Q: What does r2SCAN give for LuGaF6 (space group P42/mcm) (remark: without LO-TO splitting)?
A: The top optical phonon is 620 cm-1.

Task: estimate the r2SCAN result for InSbSe<sub>3</sub> (space group R3m, No. 160) (remark: without LO-TO splitting).
Answer: top optical phonon 208 cm-1

Q: What does PBEsol give for Cr3Si-type V<sub>3</sub>Au (remark: without LO-TO splitting)?
A: The top optical phonon is 238 cm-1.

Task: estimate the PBEsol result for WIr<sub>2</sub>Al (space group P4/mmm, No. 123) (remark: without LO-TO splitting).
Answer: top optical phonon 367 cm-1

Q: What does HSE06 give for Na3(N3)2F (space group Immm) (remark: without LO-TO splitting)?
A: The top optical phonon is 2262 cm-1.

Task: estimate the PBE result for B32 LiGa (-3% equibiaxial strain in (001), other strain components zero) (remark: without LO-TO splitting).
Answer: top optical phonon 373 cm-1

Task: estimate the r2SCAN result for NbAl<sub>2</sub>Ir (space group P4/mmm, No. 123) (remark: without LO-TO splitting).
Answer: top optical phonon 374 cm-1

Q: What does PBEsol give for Li2O (space group Fm-3m) (remark: without LO-TO splitting)?
A: The top optical phonon is 539 cm-1.
In the lab, it shows a highest zone-centre phonon of 520 cm⁻¹ (antifluorite, powder, Raman spectroscopy).

Q: What does PBEsol give for strontium nitride iodide (space group R-3m, No. 166) (remark: without LO-TO splitting)?
A: The top optical phonon is 351 cm-1.

Task: estimate the r2SCAN result for Tl<sub>2</sub>VO<sub>2</sub>F<sub>3</sub> (space group Cm, No. 8) (remark: without LO-TO splitting).
Answer: top optical phonon 900 cm-1

Q: What does PET-OMat-S (machine-learned potential) give for hcp lanthanum metal (space group P6<sub>3</sub>/mmc, No. 194) (remark: without LO-TO splitting)?
A: The top optical phonon is 40 cm-1.

Q: What does PBEsol give for dipotassium tetrabromopalladate (space group P4/mmm, No. 123) (uniaxially strained by +2% along [001]) (remark: without LO-TO splitting)?
A: The top optical phonon is 259 cm-1.
Experimentally, unstrained K2PdBr4 (P4/mmm) has a highest zone-centre phonon of 254 cm⁻¹ (powder, far-infrared spectrum).

Task: estimate the PBEsol result for Tl2CdSiTe4 (space group I-42m) (remark: without LO-TO splitting).
Answer: top optical phonon 325 cm-1

Task: estimate the PBEsol result for B2 AuZn (space group Pm-3m, No. 221) (uniaxial ε_[111] = +1%, ε<sub>⊥</sub> = 0) (remark: without LO-TO splitting).
Answer: top optical phonon 142 cm-1

Task: estimate the PBEsol result for hcp Re (space group P63/mmc) (+2.4% biaxial strain in the (0001) plane) (remark: without LO-TO splitting).
Answer: top optical phonon 111 cm-1

Q: What does PET-OMat-S (machine-learned potential) give for Ti<sub>2</sub>YN (space group P6<sub>3</sub>/mmc, No. 194) (remark: without LO-TO splitting)?
A: The top optical phonon is 520 cm-1.

Q: What does r2SCAN+rVV10 give for K<sub>2</sub>SrBe<sub>2</sub>H<sub>8</sub> (space group R-3m, No. 166) (remark: without LO-TO splitting)?
A: The top optical phonon is 1663 cm-1.

Task: estimate the r2SCAN result for barium tellurite (space group R3m, No. 160) (remark: without LO-TO splitting).
Answer: top optical phonon 611 cm-1
In experiments on BaTeO3 (P21/m), the highest zone-centre phonon is 750 cm⁻¹ (infrared absorption).

Task: estimate the PBEsol result for cubic rhenium(VI) oxide (space group Pm-3m, No. 221) (uniaxially strained by -0.75% along [110]) (remark: without LO-TO splitting).
Answer: top optical phonon 728 cm-1

Q: What does PBEsol give for Ba<sub>5</sub>O<sub>4</sub>(O<sub>2</sub>) (space group Cm, No. 8) (remark: without LO-TO splitting)?
A: The top optical phonon is 921 cm-1.

Task: estimate the PBEsol result for cesium dichloroiodate (space group R-3m, No. 166) (remark: without LO-TO splitting).
Answer: top optical phonon 264 cm-1

Q: What does PET-OMAD-S (machine-learned potential) give for calcium disilicide (space group I4<sub>1</sub>/amd, No. 141) (remark: without LO-TO splitting)?
A: The top optical phonon is 478 cm-1.
When CaSi2 (layered Zintl phase, R-3m) is measured, the highest zone-centre phonon is 415 cm⁻¹ (powder, Raman spectroscopy).

Q: What does PBE+D4 give for cadmium dichloride (space group R-3m, No. 166) (remark: without LO-TO splitting)?
A: The top optical phonon is 221 cm-1.

Q: What does PET-OMAD-S (machine-learned potential) give for GaYN<sub>2</sub> (space group P-4m2, No. 115) (remark: without LO-TO splitting)?
A: The top optical phonon is 591 cm-1.